Simulation summary

Within PET-OMAD-S (machine-learned potential), ordered CdS₀.₅Te₀.₅ (No. 115) is found to have a B0 of 48 GPa.
Within PBE, AgBiOS (No. 129) is found to have a magnetic moment of 0.00 Bohr magnetons per atom.
zinc blende InP was studied in PBEsol (remark: without LO-TO splitting), where its highest optical phonon frequency at Γ equals 296 cm-1. Measurements on it find a highest zone-centre phonon of 308.2 cm⁻¹ (zincblende, 4.2 K, quoted from earlier work).
Within PBEsol, Ag₂Sn (No. 166) is found to have a ρ(300 K) of 8.6 μΩ·cm.